Fe7Ni [Im-3m] was studied in DFT (r2SCAN), where its volume equals 11.6 Å³ per atom. Within hybrid DFT (HSE06), phi-AgIn$_2$ [I4/mcm, no. 140] is found to have a computed band gap of 0.00 eV. Measurements on it find a band gap of 0 eV (C16, a metal, no gap). Mn$_2$Cu$_3$Ge [P6$_3$/mmc, no. 194] was studied in DFT (r2SCAN) (remark: not the ground state), where its formation energy equals -0.09 eV per atom. CaMoO$_3$ [C2/c, no. 15] was studied in r2SCAN+U, where its field gradient Vzz (Ca) equals -3.25 ×10²¹ V/m², its field gradient's asymmetry (Ca) equals 0.67, its quadrupole coupling size (Ca) equals 3.21 MHz and its highest NQR line (Ca) equals 0.655 MHz. SrCdBiH [P4/nmm] was studied in DFT (r2SCAN), where its electron density of states mass equals 0.30 m_e, its effective density of conduction states at 300 K equals 4.2e+18 per cm³, its distance to the next conduction band equals 0.00 eV, its hole mass equals 0.60 m_e, its hole density of states mass equals 1.9 m_e and its effective density of valence states at 300 K equals 6.5e+19 per cm³. Within N12, Zn4SSeTe2 [Cm] is found to have an electron effective mass of 0.12 electron masses. Within hybrid DFT (HSE06), MgB$_3$C$_2$N [C2/c, no. 15] is found to have a computed band gap of 1.56 eV. Within DFT (r2SCAN), Ba$_2$CuAu$_6$In [C2/m, no. 12] is found to have a colour CIELAB (L*) of 81, a colour CIELAB (a*) of 0.00, a colour CIELAB (b*) of 9 and a colour CIELAB (C*) of 9. Ni3In [Pm-3m] (spins ferromagnetic) was studied in DFT (r2SCAN), where its formation energy equals -0.05 eV per atom. As measured, Ni3In (P63/mmc) has a formation enthalpy of -46.93 kJ/mol, or -0.1216 eV/atom (298.15 K, experimental value quoted from Schmid). HgAsP [R3m, no. 160] was studied in r2SCAN+rVV10, where its bulk over shear modulus equals 1.92, its longitudinal sound speed equals 2.72 km/s, its transverse sound speed equals 1.51 km/s, its mean sound speed equals 1.68 km/s, its Debye temperature equals 172 K and its minimum lattice thermal conductivity equals 0.38 W/(m K). Electrons in lanthanum(III) oxide [R$\bar{3}$c, no. 167] was studied in r2SCAN + spin-orbit coupling, where its Seebeck coefficient at 600 K (doping 1e+18 per cm³) equals -542 μV/K, its Seebeck coefficient at 600 K (doping 1e+19 per cm³) equals -346 μV/K, its Seebeck coefficient at 600 K (doping 1e+20 per cm³) equals -171 μV/K and its Seebeck coefficient at 600 K (doping 1e+21 per cm³) equals -94 μV/K. Within DFT (r2SCAN), RbNa$_2$NiO$_2$ [I4/mmm, no. 139] is found to have an electron mass (in the ab plane) of 50 m_e and an electron mass (along c) of 16 m_e. arsenic-antimony-selenium glass (18 at.% As, 27 at.% Sb and 55 at.% Se) was studied in r2SCAN+rVV10 (remark: a learned potential made the glass), where its electronic dielectric constant equals 10.6 and its static dielectric constant equals 27.0. In$_2$Sb$_2$S$_3$Se$_3$ [R3m, no. 160] (-1% biaxial strain in the (0001) plane) was studied in r2SCAN+D3(BJ), where its strain normal to the (0001) plane equals 0.993 %. Fe3GaAl [R-3m] was studied in DFT (r2SCAN), where its site moments (Fe) equals 2.38 μB, its site moments (Ga) equals -0.11 μB and its site moments (Al) equals -0.16 μB. Al on Sn's site in In4Sn3O12 [P1] (site 1a at 0.4 0.69 0.86, in the growth that favours it most) was studied in r2SCAN with HSE06 band edges, where its formation energy with Fermi level at valence band top (charge +3) equals -0.83 eV, its formation energy with Fermi level at valence band top (charge 0) equals 1.93 eV and its formation energy with Fermi level at valence band top (charge -1) equals 3.31 eV. Within SevenNet-l3i5 (machine-learned potential), Zr$_3$ReAl$_3$Si$_2$ [P$\bar{6}$2m, no. 189] (remark: without LO-TO splitting) is found to have a highest zone-center phonon of 365 cm⁻¹. Zr4PdZn [Cmmm] was studied in SevenNet-l3i5 (machine-learned potential), where its volume equals 20.5 Å³ per atom. Within r2SCAN+rVV10 with HSE06 band edges, LaLuO$_3$(100) covered by MgAl$_2$O$_4$(110) is found to have a valence offset (film less substrate) of -0.54 eV and a conduction offset (film less substrate) of 0.17 eV. Within r2SCAN + spin-orbit coupling, electrons in Sr3Ca2Si2N6 [C2/c] is found to have a highest power factor over relaxation time (300 K) of 2.7 ×10¹⁰ W/(m K² s). a Ba$_4$Ti$_2$Nb$_4$O$_{13}$(001) slab [I4/mmm, no. 139] was studied in DFT (r2SCAN), where its surface energy equals 0.45 J/m². A neutral missing Co atom in Be$_4$CoAl [F$\bar{4}$3m, no. 216] (48-atom cell) was studied in BLYP (remark: doubtful: the moment doesn't fit the electron count, so bands are partly filled on this k-mesh), where its computed gap between filled and empty levels equals 0.000 eV. IrNiSi4 [R-3m] was studied in LAK, where its density of states within about 0.2 eV of the Fermi level equals 0.179 states/eV per atom. Within HSE06 + spin-orbit coupling, electrons in rubidium bromate [R3m, no. 160] is found to have a Seebeck coefficient at 300 K (doping 1e+18 per cm³) of -464 μV/K, a Seebeck coefficient at 300 K (doping 1e+19 per cm³) of -270 μV/K, a Seebeck coefficient at 300 K (doping 1e+20 per cm³) of -112 μV/K and a Seebeck coefficient at 300 K (doping 1e+21 per cm³) of -46 μV/K.